Compound; Symmetry; Functional; Remark; Result; observed
tetragonal TaV5Si2; P-4m2, tetragonal; r2SCAN meta-GGA; -; "largest atomic moment 0.24 μB; magnetisation 0.17 T; size of the spin polarisation at Fermi level 36 %; lead of parallel spins over the best other order 5 meV per magnetic atom"; -
tetragonal CaVO2; I41/amd, tetragonal; r2SCAN+U; -; "largest atomic moment 2.21 μB; magnetisation 0.00 T; lead of parallel spins over the best other order -109 meV per magnetic atom"; -
orthorhombic NiNb2N4; Immm, orthorhombic; r2SCAN meta-GGA; -; "largest atomic moment 1.30 μB; magnetisation 0.00 T; lead of parallel spins over the best other order -42 meV per magnetic atom"; -
monoclinic Mn2TaSe6; C2/m, monoclinic; r2SCAN+U; the magnetic order is undecided; "largest atomic moment 3.92 μB; magnetisation 0.39 T; size of the spin polarisation at Fermi level 96 %; lead of parallel spins over the best other order 4 meV per magnetic atom"; -
Fe3B2; Cmmm; r2SCAN meta-GGA; -; "largest atomic moment 2.86 μB; magnetisation 1.86 T; size of the spin polarisation at Fermi level 10 %; lead of parallel spins over the best other order 28 meV per magnetic atom"; -
hexagonal V2PtN; P63/mmc, hexagonal; r2SCAN meta-GGA; the magnetic order is undecided; "largest atomic moment 0.43 μB; magnetisation 0.00 T; size of the spin polarisation at Fermi level 0.00 %; lead of parallel spins over the best other order -2 meV per magnetic atom"; -
orthorhombic La2Co3; Cmce, orthorhombic; r2SCAN meta-GGA; -; "largest atomic moment 1.64 μB; magnetisation 0.00 T; size of the spin polarisation at Fermi level 0.00 %; lead of parallel spins over the best other order -34 meV per magnetic atom"; ordered moment 0.35 μB (powder, for Co, neutron diffraction)
Ti2AsF; I4/mmm; r2SCAN+rVV10; -; "largest atomic moment 0.36 μB; magnetisation 0.00 T; size of the spin polarisation at Fermi level 0.00 %; lead of parallel spins over the best other order -7 meV per magnetic atom"; -
clinopyroxene NaMnGe2O6; -; r2SCAN+U; -; "largest atomic moment 3.36 μB; magnetisation 0.40 T; lead of parallel spins over the best other order 2 meV per magnetic atom"; ordered moment 1.92 μB (for Mn, 3 K, neutron powder diffraction)
Mn2Co; P-3m1; r2SCAN meta-GGA; -; "largest atomic moment 3.33 μB; magnetisation 0.00 T; size of the spin polarisation at Fermi level 0.00 %; lead of parallel spins over the best other order -121 meV per magnetic atom"; -
trigonal Ti4RuGe; P-3m1, trigonal; r2SCAN meta-GGA; the magnetic order is undecided; "largest atomic moment 0.99 μB; magnetisation 0.00 T; size of the spin polarisation at Fermi level 0.00 %; lead of parallel spins over the best other order -2 meV per magnetic atom"; -
monoclinic La12Cu6O25; C2, monoclinic; r2SCAN+U; -; "largest atomic moment 0.83 μB; magnetisation 0.00 T; lead of parallel spins over the best other order -104 meV per magnetic atom"; -